Compound & Space group & Case & Functional & Cell volume per atom [A^3/atom] & measured \\
\hline
Tl3SbS4 & I-43m & - & r2SCAN & 29.4 & Tl3SbS4 (P1): volume = 27.74 Å³/atom (diffraction) \\
cristobalite-type boron arsenate & I$\bar{4}$ & (001)-plane biaxial strain: +1.5% & PBEsol & 11.8 & unstrained BAsO4 (I-4): volume = 11.26 Å³/atom (diffraction) \\
orthorhombic Na$_{2}$LiInAs$_{2}$ & Ibam & - & r2SCAN+rVV10 & 22.5 & - \\
LaPt5 & P6/mmm & - & PET-MAD-S 1.6 (machine-learned potential) & 18.7 & volume = 18.42 Å³/atom (diffraction) \\
tetragonal Hf$_{2}$Ni & I4/mcm & - & r2SCAN & 17.7 & volume = 17.95 Å³/atom (diffraction) \\
rhombohedral ZnTi(BO$_{3}$)$_{2}$ & R$\bar{3}$ & - & r2SCAN+rVV10 & 9.0 & - \\
hexagonal RbAuTe & P6$_{3}$/mmc & - & LDA & 31.3 & volume = 32.81 Å³/atom (diffraction) \\
rock-salt TiN & Fm-3m & +0.5% biaxial strain in the (110) plane & PBE & 9.7 & unstrained TiN (Fm-3m): volume = 9.49 Å³/atom (diffraction) \\
RbTaWO6 & P41 & - & r2SCAN & 15.5 & - \\
3C-SiC & F-43m & at 8 GPa & MEAM (force field) & 10.0 & SiC (F-43m) at ambient pressure: volume = 10.35 Å³/atom (diffraction) \\
Na3LiF4 & Pm-3m & - & PET-OMAD-S (machine-learned potential) & 11.6 & - \\
tetragonal TiPt$_{5}$Si & P4/mmm & - & PBEsol & 15.0 & - \\
Co3MnO4 & R-3m & - & r2SCAN+U & 10.0 & - \\
Sr3SiO & Pnma & - & PBE & 26.1 & volume = 25.54 Å³/atom (diffraction) \\
hexagonal RbNaS & P6$_{3}$/mmc & - & r2SCAN+rVV10 & 27.9 & RbNaS (P4/nmm): volume = 27.78 Å³/atom (diffraction) \\
orthorhombic ZrAsS & Immm & - & r2SCAN & 19.4 & - \\